Simulation summary

C9H9NO5S (P-1, #2) by r2SCAN+rVV10 => volume 9.2 Å^3/atom
CdF6Tl2Zn (P4/mmm, #123) by r²SCAN => volume 15.6 Å^3/atom
CaH6LuNa (P-6, #174), at 5 GPa by r²SCAN => volume 9.9 Å^3/atom
AuBa2Si (R3m, #160) by PET-OMAD-S (machine-learned potential) => volume 38.2 Å^3/atom
AlC2GaTa4 (P-6m2, #187) by PET-OMat-S (machine-learned potential) => volume 14.5 Å^3/atom
CuInP4Si2 (I-42m, #121) by HSE06+D3 => volume 18.9 Å^3/atom
Ag2F8Sn (C2/m, #12) by r²SCAN => volume 14.0 Å^3/atom
Pd3Si4 (R-3m, #166), under biaxial strain of -1.2% in the (0001) plane by PET-MAD-S 1.6 (machine-learned potential) => volume 15.5 Å^3/atom
Al3C8V12 (P6_3/mcm, #193) by r²SCAN => volume 10.8 Å^3/atom
La2PPd4Si3 (P4mm, #99) by r²SCAN => volume 18.1 Å^3/atom
Bi6GeTe10 (R-3m) by r2SCAN+rVV10 => volume 34.0 Å^3/atom
gallium sesquisulfide (Cm, #8) by GGA-PBEsol => volume 23.7 Å^3/atom; vs measured: Ga2S3 (Cc): volume = 21.34 Å³/atom (294 K, diffraction)